Computed values

With r2SCAN meta-GGA, we obtain for La4Ag2InGa (space group R-3m) a bulk modulus of 52 GPa.
With r2SCAN meta-GGA, we obtain for LuInN2 (space group P3m1) a bulk modulus of 148 GPa.
With HSE06+D3(BJ), we obtain for Ga2In2S3Se (space group Cm, monoclinic) a bulk modulus of 37 GPa.
With r2SCAN meta-GGA, we obtain for Zr2Pd2Au (space group Cmcm) a bulk modulus of 150 GPa.
With r2SCAN meta-GGA, we obtain for SnTi3CN (space group P-3m1, trigonal) a bulk modulus of 174 GPa.
With r2SCAN meta-GGA, we obtain for Zn4PtPdTi2 (space group P-4m2, tetragonal) a bulk modulus of 151 GPa.
Calculations on Sr3SbAs2 (space group P-62m) with r2SCAN+rVV10 yield a bulk modulus of 41 GPa.
Calculations on MgTlBi (space group F-43m) with DFT-LDA yield a bulk modulus of 42 GPa.
With r2SCAN meta-GGA, we obtain for Ti8GaN4 (space group I4/m, tetragonal) a bulk modulus of 181 GPa.
Calculations on Sn2GaTi6 (space group P-62m, hexagonal) with PET-MAD-S 1.6 (machine-learned potential) yield a bulk modulus of 110 GPa.
With DFT (PBEsol), we obtain for AuInI2 (space group C2/m, monoclinic) a bulk modulus of 15 GPa.
With DFT (PBEsol), we obtain for ZnBe3Mo4N8 (space group Pm) a bulk modulus of 282 GPa.
Calculations on K2Mg2SbBi (space group P4mm, tetragonal) with DFT (PBEsol) yield a bulk modulus of 23 GPa.
With r2SCAN+rVV10, we obtain for Rb4CaCl6 (space group R-3c) a bulk modulus of 19 GPa.
Calculations on ordered AlP0.5As0.5 (space group R-3m, rhombohedral) with GFN1-xTB (tight binding) yield a bulk modulus of 53 GPa.
Calculations on Ca2Ba2Sb2O (space group I4/mmm, tetragonal) with r2SCAN meta-GGA yield a bulk modulus of 43 GPa.
With r2SCAN meta-GGA, we obtain for triiron tetraselenide (space group C2/m, monoclinic) a bulk modulus of 28 GPa.
With r2SCAN+U, we obtain for Cr2AlBa2F11 (space group P32, trigonal) a bulk modulus of 58 GPa.
Calculations on HfSi2C3 (space group Pmm2) with PET-OMAD-S (machine-learned potential) yield a bulk modulus of 182 GPa.
Calculations on scheelite-type BaMoO4 (space group I41/a) with optB88-vdW yield a bulk modulus of 64 GPa. In the lab, it shows a bulk modulus of 56 GPa (scheelite, high-pressure synchrotron powder X-ray diffraction).
With r2SCAN meta-GGA, we obtain for NiCuS2 (space group Cmc21, orthorhombic) a bulk modulus of 88 GPa.
Calculations on Cu5CaGe2 (space group Immm, orthorhombic) with r2SCAN meta-GGA yield a bulk modulus of 100 GPa.
With PET-OMat-S (machine-learned potential), we obtain for fergusonite lutetium orthoniobate (space group C2/c, monoclinic) a bulk modulus of 148 GPa.
With r2SCAN meta-GGA, we obtain for Ir6MnW (space group P-6m2, hexagonal) a bulk modulus of 333 GPa.